DFT results

formula & space group & system & theory & remark & result & experimental value \\
\hline
NaCl & - & - & GGA-PBE & - & coefficient of linear expansion at 300 K averaged over the three principal axes 40.94 10⁻⁶/K; Grüneisen coefficient at a temperature of 300 K 1.699; isobaric heat capacity Cp at T = 300 K 51.02 J/(mol K); entropy at 298.15 K 74.02 J/(mol K) & linear thermal expansion coefficient 39 10⁻⁶/K (rock-salt, 300 K), Grüneisen parameter 1.63 (derived from expansion, compressibility and heat capacity), heat capacity 49.8 J/(mol K) (rock salt, 273 K), standard entropy 72.5 J/(mol K) (halite, 298 K) \\
monoclinic Ta₄As₃P & No. 5 & - & PET-OMAD-S (machine-learned potential) & - & coefficient of linear expansion at 300 K averaged over the three principal axes 6.341 10⁻⁶/K; Grüneisen coefficient at a temperature of 300 K 1.535; isobaric heat capacity Cp at T = 300 K 184.40 J/(mol K); entropy at 298.15 K 236.32 J/(mol K) & - \\
trigonal Ag₃Mg₂Li & No. 164 & - & GGA-PBEsol & - & coefficient of linear expansion at 300 K averaged over the three principal axes 22.99 10⁻⁶/K; Grüneisen coefficient at a temperature of 300 K 1.949; isobaric heat capacity Cp at T = 300 K 146.40 J/(mol K); entropy at 298.15 K 222.84 J/(mol K) & - \\
rocksalt MgS & No. 225 & under 10 GPa & GGA-PBEsol & - & coefficient of linear expansion at 300 K averaged over the three principal axes 9.018 10⁻⁶/K; Grüneisen coefficient at a temperature of 300 K 1.395; isobaric heat capacity Cp at T = 300 K 43.70 J/(mol K); entropy at 298.15 K 43.72 J/(mol K) & MgS (Fm-3m) at ambient pressure: heat capacity 45.6 J/(mol K) (298.15 K, evaluated compilation), standard entropy 50.33 J/(mol K) (298.15 K); MgS (cubic, Fm-3m) at ambient pressure: linear thermal expansion coefficient 14.6 10⁻⁶/K \\
zincblende CdS & No. 216 & - & GGA-PBE & - & coefficient of linear expansion at 300 K averaged over the three principal axes 5.688 10⁻⁶/K; Grüneisen coefficient at a temperature of 300 K 0.618; isobaric heat capacity Cp at T = 300 K 46.78 J/(mol K); entropy at 298.15 K 74.20 J/(mol K) & CdS (P63mc): Grüneisen parameter 0.61 (298 K), heat capacity 46.2 J/(mol K); CdS (wurtzite, P63mc): linear thermal expansion coefficient 4 10⁻⁶/K, standard entropy 71 J/(mol K) (298 K) \\
cubic Li & No. 229 & under 2 GPa & GGA-PBE & - & coefficient of linear expansion at 300 K averaged over the three principal axes 25.14 10⁻⁶/K; Grüneisen coefficient at a temperature of 300 K 0.741; isobaric heat capacity Cp at T = 300 K 22.78 J/(mol K); entropy at 298.15 K 25.73 J/(mol K) & Li (Im-3m) at ambient pressure: linear thermal expansion coefficient 45 10⁻⁶/K (298 K), Grüneisen parameter 0.81, heat capacity 24.2 J/(mol K) (298 K, given as Cv); Li (bcc, Im-3m) at ambient pressure: standard entropy 29.12 J/(mol K) (298 K) \\
LiNO3 & R-3c & - & GGA-PBEsol & - & coefficient of linear expansion at 300 K averaged over the three principal axes 38.99 10⁻⁶/K; in-plane (⊥ c) coefficient of linear thermal expansion at 300 K 24.23 10⁻⁶/K; linear thermal expansion coefficient parallel to the c axis at 300 K 68.51 10⁻⁶/K; Grüneisen coefficient at a temperature of 300 K 1.797; isobaric heat capacity Cp at T = 300 K 84.45 J/(mol K); entropy at 298.15 K 83.85 J/(mol K) & heat capacity 83.3 J/(mol K) (298 K), standard entropy 90 J/(mol K) (298 K) \\
tetragonal CdZnS₂ & No. 115 & - & LDA & - & coefficient of linear expansion at 300 K averaged over the three principal axes 4.697 10⁻⁶/K; Grüneisen coefficient at a temperature of 300 K 0.605; isobaric heat capacity Cp at T = 300 K 91.04 J/(mol K); entropy at 298.15 K 128.52 J/(mol K) & - \\
bcc Ba & - & - & PET-OMAD-S (machine-learned potential) & - & coefficient of linear expansion at 300 K averaged over the three principal axes 41.75 10⁻⁶/K; Grüneisen coefficient at a temperature of 300 K 1.215; isobaric heat capacity Cp at T = 300 K 25.94 J/(mol K); entropy at 298.15 K 63.06 J/(mol K) & linear thermal expansion coefficient 19 10⁻⁶/K (bcc, 293 K), Grüneisen parameter 0.9 (bcc), heat capacity 28.1 J/(mol K) (298 K), standard entropy 62.8 J/(mol K) (bcc, 298 K) \\
Al & Fm-3m & at 6 GPa & PET-OMAD-S (machine-learned potential) & - & coefficient of linear expansion at 300 K averaged over the three principal axes 14.48 10⁻⁶/K; Grüneisen coefficient at a temperature of 300 K 1.980; isobaric heat capacity Cp at T = 300 K 22.74 J/(mol K); entropy at 298.15 K 23.64 J/(mol K) & Al (Fm-3m) at ambient pressure: linear thermal expansion coefficient 25 10⁻⁶/K (at STP), Grüneisen parameter 2.17 (293 K, from expansion), heat capacity 24.8 J/(mol K) (300 K), standard entropy 28.33 J/(mol K) (298.15 K) \\
rocksalt RbH & - & - & LDA & doubtful & coefficient of linear expansion at 300 K averaged over the three principal axes 29.07 10⁻⁶/K; Grüneisen coefficient at a temperature of 300 K 0.994; isobaric heat capacity Cp at T = 300 K 38.88 J/(mol K); entropy at 298.15 K 60.72 J/(mol K) & - \\
L12 SnPt₃ & - & - & PET-OMAD-S (machine-learned potential) & - & coefficient of linear expansion at 300 K averaged over the three principal axes 10.93 10⁻⁶/K; Grüneisen coefficient at a temperature of 300 K 2.673; isobaric heat capacity Cp at T = 300 K 99.80 J/(mol K); entropy at 298.15 K 173.20 J/(mol K) & - \\